First-principles data

Task: estimate the r2SCAN result for zircon-type LuO₄V (remark: without LO-TO splitting).
Answer: highest zone-center phonon 924 cm⁻¹
In experiments on it, the highest zone-centre phonon is 900 cm⁻¹ (single crystal, polarized micro-Raman spectroscopy).

Task: estimate the r2SCAN result for Ca₂MgO₆Ru (P2₁/c).
Answer: field gradient Vzz (Ca) -2.03 ×10²¹ V/m², field gradient's asymmetry (Ca) 0.21, quadrupole coupling size (Ca) 2.00 MHz, highest NQR line (Ca) 0.428 MHz, field gradient Vzz (Mg) -0.32 ×10²¹ V/m² and field gradient's asymmetry (Mg) 0.80

Task: estimate the r2SCAN result for AgCu₂PS₄ (Pmn2₁).
Answer: density 4.43 g/cm³, energy above competing phases -2 meV/atom and cohesive energy 3.57 eV/atom

Task: estimate the r2SCAN result for CeIr5 (P6/mmm).
Answer: states at the Fermi level per eV per atom of its element (Ce 5d) 0.36, states at the Fermi level per eV per atom of its element (Ce 4f) 1.16 and states at the Fermi level per eV per atom of its element (Ir 5d) 0.90